{"formula": "Pt2CuAl", "sg": "P4/mmm", "xc": "rSCAN", "density of states within about 0.2 eV of the Fermi level [states/eV per atom]": 0.188, "mean Fermi velocity [10⁵ m/s]": 6.761}
{"formula": "alpha-titanium", "xc": "PBEsol", "remark": "doubtful", "density of states within about 0.2 eV of the Fermi level [states/eV per atom]": 1.130}
{"formula": "Ta2RuCu", "sg": "I4/mmm", "xc": "BLYP", "density of states within about 0.2 eV of the Fermi level [states/eV per atom]": 0.777, "mean Fermi velocity [10⁵ m/s]": 4.377}
{"formula": "ZrHfC2", "sg": "P-6m2", "xc": "AM05", "density of states within about 0.2 eV of the Fermi level [states/eV per atom]": 0.095}
{"formula": "Na2Li", "sg": "I4/mcm", "xc": "r2SCAN", "density of states within about 0.2 eV of the Fermi level [states/eV per atom]": 0.473, "Drude plasma energy (mean over directions) [eV]": 5.765, "Drude plasma energy (in the basal plane) [eV]": 5.642, "Drude plasma energy (along c) [eV]": 6.003, "resistivity times mean free path, ρλ (mean over directions) [10⁻¹⁶ Ω m²]": 14.09, "resistivity times mean free path, ρλ (in the basal plane) [10⁻¹⁶ Ω m²]": 15.04}
{"formula": "Li", "sg": "Fm-3m", "case": "+1.2% biaxial strain in the (110) plane", "experimental value": "unstrained Li (Im-3m): plasma energy 6.4 eV (Drude fit to optical data)", "xc": "PBEsol", "density of states within about 0.2 eV of the Fermi level [states/eV per atom]": 0.495, "mean Fermi velocity [10⁵ m/s]": 7.989, "Drude plasma energy (mean over directions) [eV]": 6.621, "resistivity times mean free path, ρλ (mean over directions) [10⁻¹⁶ Ω m²]": 9.529, "energy relative to the unstrained cell [meV/atom]": 0.288, "mean in-plane stress, positive in tension [GPa]": 0.213}
{"formula": "NbIr", "sg": "Pmma, orthorhombic", "case": "cell parameters taken from WIr", "xc": "PW91", "density of states within about 0.2 eV of the Fermi level [states/eV per atom]": 0.901}
{"formula": "NiAgCu2", "sg": "P4/mmm, tetragonal", "xc": "AM05", "density of states within about 0.2 eV of the Fermi level [states/eV per atom]": 0.507, "mean Fermi velocity [10⁵ m/s]": 4.794}
{"formula": "LuNi2B2C", "sg": "I4/mmm", "xc": "PBE", "density of states within about 0.2 eV of the Fermi level [states/eV per atom]": 0.479}
{"formula": "W2Si3", "sg": "I4/mmm, tetragonal", "xc": "LDA", "density of states within about 0.2 eV of the Fermi level [states/eV per atom]": 0.565}
{"formula": "Ru2PtCoAl", "sg": "I4mm, tetragonal", "xc": "PBEsol", "density of states within about 0.2 eV of the Fermi level [states/eV per atom]": 1.231, "spin polarisation near the Fermi level [%]": -0.19}
{"formula": "hcp Cd", "sg": "P63/mmc", "xc": "PBEsol", "density of states within about 0.2 eV of the Fermi level [states/eV per atom]": 0.220, "mean Fermi velocity [10⁵ m/s]": 14.26, "Drude plasma energy (mean over directions) [eV]": 8.041, "Drude plasma energy (in the basal plane) [eV]": 7.837, "Drude plasma energy (along c) [eV]": 8.435, "resistivity times mean free path, ρλ (mean over directions) [10⁻¹⁶ Ω m²]": 11.95}
{"formula": "alpha-Sn", "sg": "Fd-3m", "case": "at 6 GPa", "xc": "PBE", "density of states within about 0.2 eV of the Fermi level [states/eV per atom]": 0.032}
{"formula": "ZrTaSi", "sg": "Ima2", "xc": "PBE", "density of states within about 0.2 eV of the Fermi level [states/eV per atom]": 0.555}
{"formula": "NaAlSi", "sg": "P4/nmm, tetragonal", "xc": "PW91", "density of states within about 0.2 eV of the Fermi level [states/eV per atom]": 0.130}
{"formula": "Zr2NbCN2", "sg": "P-3m1, trigonal", "case": "cell parameters taken from Zr2VCN2", "xc": "PBEsol", "density of states within about 0.2 eV of the Fermi level [states/eV per atom]": 0.284, "Drude plasma energy (mean over directions) [eV]": 6.116, "Drude plasma energy (in the basal plane) [eV]": 6.087, "Drude plasma energy (along c) [eV]": 6.174, "resistivity times mean free path, ρλ (mean over directions) [10⁻¹⁶ Ω m²]": 10.12, "resistivity times mean free path, ρλ (in the basal plane) [10⁻¹⁶ Ω m²]": 9.701}
{"formula": "VNbCO", "sg": "P3m1, trigonal", "xc": "PBE", "density of states within about 0.2 eV of the Fermi level [states/eV per atom]": 0.450, "mean Fermi velocity [10⁵ m/s]": 3.065}
{"formula": "Ti2RuAl5", "sg": "P4/mmm", "case": "on the lattice of W2RuAl5", "xc": "PBEsol", "density of states within about 0.2 eV of the Fermi level [states/eV per atom]": 0.820}
{"formula": "Zr2Ag", "sg": "I4/mmm, tetragonal", "xc": "r2SCAN", "density of states within about 0.2 eV of the Fermi level [states/eV per atom]": 0.543, "Drude plasma energy (mean over directions) [eV]": 3.878, "Drude plasma energy (in the basal plane) [eV]": 3.746, "Drude plasma energy (along c) [eV]": 4.131, "resistivity times mean free path, ρλ (mean over directions) [10⁻¹⁶ Ω m²]": 16.81, "resistivity times mean free path, ρλ (in the basal plane) [10⁻¹⁶ Ω m²]": 17.51}
{"formula": "cadmium(II) oxide", "sg": "Fm-3m, cubic", "xc": "PBE", "remark": "doubtful", "density of states within about 0.2 eV of the Fermi level [states/eV per atom]": 0.045}
{"formula": "ZrSi2N3", "sg": "P-3m1, trigonal", "xc": "PBE", "density of states within about 0.2 eV of the Fermi level [states/eV per atom]": 0.252}
{"formula": "A15 Zr3Sn", "sg": "Pm-3n, cubic", "xc": "r2SCAN", "density of states within about 0.2 eV of the Fermi level [states/eV per atom]": 1.327}
{"formula": "nickeline (NiAs)", "sg": "P63/mmc", "xc": "PBE", "density of states within about 0.2 eV of the Fermi level [states/eV per atom]": 0.591, "mean Fermi velocity [10⁵ m/s]": 5.571}
{"formula": "TiRu3Al2", "sg": "P-3m1, trigonal", "xc": "PBE+rVV10L", "density of states within about 0.2 eV of the Fermi level [states/eV per atom]": 0.597}
{"formula": "titanium monosilicide", "sg": "Cmmm, orthorhombic", "case": "under biaxial strain of -1% in the (010) plane", "xc": "PBE", "density of states within about 0.2 eV of the Fermi level [states/eV per atom]": 0.565, "mean Fermi velocity [10⁵ m/s]": 4.304, "energy relative to the unstrained cell [meV/atom]": 2.009, "mean in-plane stress, positive in tension [GPa]": -2.260}
{"formula": "AlB2-type YB2", "sg": "P6/mmm", "xc": "PBE", "density of states within about 0.2 eV of the Fermi level [states/eV per atom]": 0.321, "mean Fermi velocity [10⁵ m/s]": 6.083}
{"formula": "Hf2Au", "sg": "I4/mmm, tetragonal", "case": "+2.4% biaxial (001) strain at constant perpendicular cell length", "xc": "PBEsol", "density of states within about 0.2 eV of the Fermi level [states/eV per atom]": 0.396, "mean Fermi velocity [10⁵ m/s]": 4.432, "Drude plasma energy (mean over directions) [eV]": 3.491, "Drude plasma energy (in the basal plane) [eV]": 3.666, "Drude plasma energy (along c) [eV]": 3.112, "resistivity times mean free path, ρλ (mean over directions) [10⁻¹⁶ Ω m²]": 21.09}
{"formula": "tungsten aluminium boride MAB phase", "xc": "rev-vdW-DF2", "density of states within about 0.2 eV of the Fermi level [states/eV per atom]": 0.202}
{"formula": "platinum", "xc": "PW91", "density of states within about 0.2 eV of the Fermi level [states/eV per atom]": 1.913, "mean Fermi velocity [10⁵ m/s]": 4.018}
{"formula": "AlB2-type niobium diboride", "sg": "P6/mmm, hexagonal", "case": "under biaxial strain of +1% in the (11-20) plane", "xc": "PBE", "density of states within about 0.2 eV of the Fermi level [states/eV per atom]": 0.368, "mean Fermi velocity [10⁵ m/s]": 7.718, "Drude plasma energy (mean over directions) [eV]": 8.216, "resistivity times mean free path, ρλ (mean over directions) [10⁻¹⁶ Ω m²]": 6.174, "energy relative to the unstrained cell [meV/atom]": 3.412, "mean in-plane stress, positive in tension [GPa]": 5.934}
{"formula": "metallic rhodium", "xc": "LDA (VWN)", "density of states within about 0.2 eV of the Fermi level [states/eV per atom]": 1.267, "mean Fermi velocity [10⁵ m/s]": 6.234}
{"formula": "AgAl3", "sg": "Cmmm, orthorhombic", "xc": "PBEsol", "density of states within about 0.2 eV of the Fermi level [states/eV per atom]": 0.355, "mean Fermi velocity [10⁵ m/s]": 10.57, "Drude plasma energy (mean over directions) [eV]": 9.576, "resistivity times mean free path, ρλ (mean over directions) [10⁻¹⁶ Ω m²]": 6.992}